Formula & Symmetry & Theory & Remark & Highest zone-center phonon [cm⁻¹] & experimental value \\
\hline
calcite-type cadmium(II) carbonate & - & PET-OMAD-S (machine-learned potential) & without LO-TO splitting & 1378 & highest zone-centre phonon = 1393 cm⁻¹ (powder, Raman at ambient conditions) \\
TiNb2CN2 & P-6m2 & DFT-PBEsol & without LO-TO splitting & 672 & - \\